{"compound": "intermetallic MgPd5Ga", "space_group": "#123", "method": "DFT-r2SCAN", "compression modulus [GPa]": 142}
{"compound": "intermetallic RhPt5Zn4", "space_group": "#123", "method": "DFT-r2SCAN", "compression modulus [GPa]": 208}
{"compound": "ruthenium silicide Ru3Si7", "space_group": "#229", "method": "DFT-PBEsol", "compression modulus [GPa]": 181}
{"compound": "B19 VPt", "method": "DFT-r2SCAN", "compression modulus [GPa]": 223}
{"compound": "ScO2H", "space_group": "#166", "observed": "ScO2H (Pnma): bulk modulus = 101 GPa (powder, in situ X-ray diffraction to 4.12 GPa)", "method": "DFT-r2SCAN", "compression modulus [GPa]": 169}
{"compound": "titanium manganese copper oxide Ti13Mn5Cu6O4", "space_group": "#8", "method": "DFT-r2SCAN", "compression modulus [GPa]": 147}
{"compound": "In7P2AsSb4", "space_group": "#160", "method": "PET-OMAD-S (machine-learned potential)", "compression modulus [GPa]": 47}
{"compound": "lanthanum silver nitride La2AgN", "space_group": "#63", "method": "DFT-r2SCAN", "compression modulus [GPa]": 72}
{"compound": "yttrium magnesium copper phosphide YMgCuP2", "space_group": "#156", "method": "DFT-r2SCAN", "compression modulus [GPa]": 76}
{"compound": "niobium ruthenium silicide NbRuSi", "space_group": "#46", "method": "DFT-r2SCAN", "compression modulus [GPa]": 243}
{"compound": "CdAlAsS", "space_group": "#160", "method": "MACE-MPA-0+D3(BJ) (machine-learned potential)", "compression modulus [GPa]": 66}
{"compound": "intermetallic TiNb2Pd", "space_group": "#99", "method": "DFT-r2SCAN", "compression modulus [GPa]": 168}
{"compound": "Sr7AuGa16Te16Se16", "space_group": "P2", "method": "DFT-r2SCAN", "compression modulus [GPa]": 28}
{"compound": "Ba2B6O9(OH)4", "space_group": "P21", "method": "DFT-r2SCAN", "compression modulus [GPa]": 67}
{"compound": "Bi2Ge3Te6", "space_group": "#160", "method": "r2SCAN+rVV10", "compression modulus [GPa]": 32}
{"compound": "AgInSn2", "space_group": "P4/mmm", "method": "DFT-HSE06", "compression modulus [GPa]": 49}